We ran PBEsol on KNdSe2 (R-3m) and found that its lowest optical phonon at the zone centre (negative if imaginary) is 94.61 cm⁻¹.

When LiTl2RhCl6 (P-3m1) is calculated with r²SCAN+rVV10 shifted to the HSE06 gap, the refractive index at 589 nm (across c) is 2.14 and the refractive index at 589 nm (along c) is 2.11.

We ran r²SCAN+rVV10 on C18H32N4O4 (P-1) and found that its energy of formation is -0.3 eV per atom.

We ran r²SCAN+rVV10 on In3TeSe3 (R-3) and found that its plasma frequency is 1.22 eV, its rms Fermi velocity is 2.90 ×10⁵ m/s, its resistivity times mean free path is 109 ×10⁻¹⁶ Ω m², its lowest plasma frequency is 1.07 eV, its highest plasma frequency is 1.29 eV and its resistivity times mean free path along best axis is 96.3 ×10⁻¹⁶ Ω m².

Experimentally, RbI (Fm-3m) has an electronic permittivity of 2.59 and a refractive index of 1.64. We ran r²SCAN and r²SCAN+rVV10 on rock-salt RbI (Fm-3m) and found that its electronic permittivity is 2.70, its ionic permittivity is 1.86, its refractive index is 1.64, its birefringence is 0.000, its reflectance below the gap is 0.059 and its electronic polarisability is 8.41 Å³ per formula unit.

When Cs2TcF6 (P-3m1) (+2.25% shear deformation between [1-100] and [0001]) is calculated with r2SCAN, the mean distance to the nearest neighbour is 2.201 Å, the shortest distance from Tc to its first shell of neighbours is 1.945 Å and the longest distance from Tc to its first shell of neighbours is 1.946 Å.

When ordered spinel Li2NiMn3O8 is calculated with HSE06, the computed band gap is 3.1 eV.

When LiNbO3-type FeScO3 is calculated with r²SCAN+U (remark: without LO-TO splitting), the top optical phonon is 649 cm⁻¹.

We ran r²SCAN-L on LaAu2Ge2 (Fmmm) and found that its density of states within about 0.4 eV of the Fermi level is 0.283 states/eV per atom.

We ran BLYP on TiAgCoCu (Pmmm) (at the lattice parameters of TiRhCoCu) and found that its density of states within about 0.2 eV of the Fermi level is 1.125 states/eV per atom, its mean Fermi velocity is 1.962 10⁵ m/s and its largest spin moment on one atom is 0.000 μB.

When a self-trapped hole (STH) in YCuTeS (P2_1/c) is calculated with r2SCAN (remark: no self-trapped carrier was found), the trapping energy is 0.00 eV.

When Ca8Cu3Ag (P422) is calculated with r2SCAN, the energy of formation is -0.1 eV per atom.

When Cu3AuAl2 (I41/amd) is calculated with r2SCAN, the shear modulus is 56.2 GPa, the Young's modulus is 150 GPa, the Poisson ratio is 0.33, the density is 9.11 g/cm³, the hydrostatic bulk modulus is 148 GPa and the universal anisotropy index is 2.4.

When the (10-10) surface plane of CaLa2C (P-3m1) is calculated with r2SCAN, the surface energy is 0.7 J/m².

We ran GFN1-xTB (tight binding) on AlB3N3P (R3m) and found that its lowest optical phonon at the zone centre (negative if imaginary) is 135.3 cm⁻¹.

When V6PdAs (Pm-3) is calculated with r²SCAN with spin–orbit coupling, the orbital moments (spins along a, V) is -0.003 μB and the orbital moments (spins along a, Pd) is 0.010 μB.

When Ga2AlAs3 (P31m) is calculated with r2SCAN (remark: without LO-TO splitting), the top optical phonon is 358 cm⁻¹.

When MnIrZn2 (I4/mmm) is calculated with r2SCAN, the colour CIELAB (L*) is 77, the colour CIELAB (a*) is -2, the colour CIELAB (b*) is -5 and the colour CIELAB (C*) is 5.

Measurements on Na3SbO4 (phase not stated) find a formation enthalpy of -352 kcal/mol (298 K). When Na3SbO4 (P4_122) is calculated with HSE06, the energy of formation is -1.7 eV per atom.

We ran PBEsol on the (100) surface plane of Mg4PdAl (I422) (6.7 Å thick film) and found that its surface energy is 1.0 J/m².

We ran Boltzmann equation in r²SCAN+rVV10, with Hg's mass set to 112.4 on ordered Hg0.5Cd0.25Zn0.25S (I-42m) (temperature: 300, mass of: Hg, mass: 112.4) and found that its share of the lattice thermal conductivity that is tunnelling between modes at 300 K by the Boltzmann equation in r2SCAN, with one element's mass changed is 12.85 %, its share of the heat-carrying phonons' scattering that is by four-phonon collisions at 300 K by the Boltzmann equation in r2SCAN, with one element's mass changed is 43.5 %, its free path beyond which half of the heat is carried at 300 K by the Boltzmann equation in r2SCAN, with one element's mass changed is 6.6 nm, its lattice thermal conductivity along a at 300 K by the Boltzmann equation in r2SCAN, with one element's mass changed is 1.26 W/(m K), its lattice thermal conductivity along b at 300 K by the Boltzmann equation in r2SCAN, with one element's mass changed is 1.26 W/(m K) and its lattice thermal conductivity along c at 300 K by the Boltzmann equation in r2SCAN, with one element's mass changed is 0.86 W/(m K).

We ran r2SCAN on La2ScPt3Ga4 (P-4m2) and found that its colour CIELAB (L*) is 78, its colour CIELAB (a*) is 2, its colour CIELAB (b*) is 6 and its colour CIELAB (C*) is 6.

When ZnAlON (Pmc21) is calculated with r2SCAN, the mean electron mass is 0.30 electron masses.

We ran HSE06 on an Au_Si center (site 2 of 2) in two-layer pseudowollastonite (CaSiO3) (on 1 of 6 sublattice sites) and found that its substitution energy is 12.3 eV.

We ran r2SCAN on Ba4NbAs4 (P4_2/nmc) and found that its Curie temperature is 95 K, its mean field temperature is 118 K, its Curie Weiss temperature is 118 K and its magnon bandwidth is 93 meV.

We ran HSE06 on CoCu3C6N6 (P-31m) and found that its computed band gap is 4.3 eV.

We ran HSE06 with spin–orbit coupling on ScH3 (Fm-3m) and found that its undoped Seebeck coefficient with scattering by density of states (300 K) is 46 μV/K, its undoped Seebeck coefficient with scattering by density of states (600 K) is 109 μV/K and its undoped Seebeck coefficient with scattering by density of states (900 K) is 116 μV/K.

We ran HSE06+D3 on ordered In0.5Ga0.5Se0.5Te0.5 (P1) and found that its computed band gap is 1.0 eV.

Measurements on ZrB (NaCl type, Fm-3m) find a density of 6.7 g/cm³ (from X-rays). When ZrB (R-3m) is calculated with r2SCAN, the density is 6.09 g/cm³, the energy above competing phases is 35 meV/atom, the cohesive energy is 6.70 eV/atom and the states at Fermi level is 0.30 per eV per atom.

We ran r2SCAN on θ-TaN (P-6m2) (at 600 K) (remark: metallic, and in good metals electrons carry most of the heat; the lattice part leaves out scattering by electrons, so may be too high) and found that its lattice thermal conductivity (a) is 320 W/(m K), its lattice thermal conductivity (b) is 320 W/(m K) and its lattice thermal conductivity (c) is 270 W/(m K).

We ran MS-B86bl on Gd2NiAl4Si2 (I4/mmm) (remark: doubtful: it includes the strain energy of another functional's geometry) and found that its energy of formation is -0.6 eV per atom.

When Mg2Zn5O7 (Imm2) (Imm2 order with 29% unlike pairs) is calculated with HSE06, the computed smallest direct gap is 2.812 eV.